DFT results

KLaS2 in R-3m was studied in an estimate of Ce³⁺'s light (PBEsol ΔSCF and a learned potential's force constants, scaled to measurement), where its predicted energy of the 5d–4f luminescence of Ce³⁺ equals 2.49 eV. calcium monoaluminate in P4$_1$22 was studied in an estimate of Ce³⁺'s light (PBEsol ΔSCF and a learned potential's force constants, scaled to measurement), where its predicted energy of the 5d–4f luminescence of Ce³⁺ equals 2.33 eV. Rb$_3$Ca$_2$TaO$_6$ in C2/m was studied in an estimate of Ce³⁺'s light (r²SCAN+U ΔSCF and a learned potential's force constants, scaled to measurement), where its predicted energy of the 5d–4f luminescence of Ce³⁺ equals 1.84 eV. Within an estimate of Ce³⁺'s light (r²SCAN+U ΔSCF and a learned potential's force constants, scaled to measurement), lutetium disilicate in P4$_3$2$_1$2 is found to have a predicted energy of the 5d–4f luminescence of Ce³⁺ of 3.04 eV.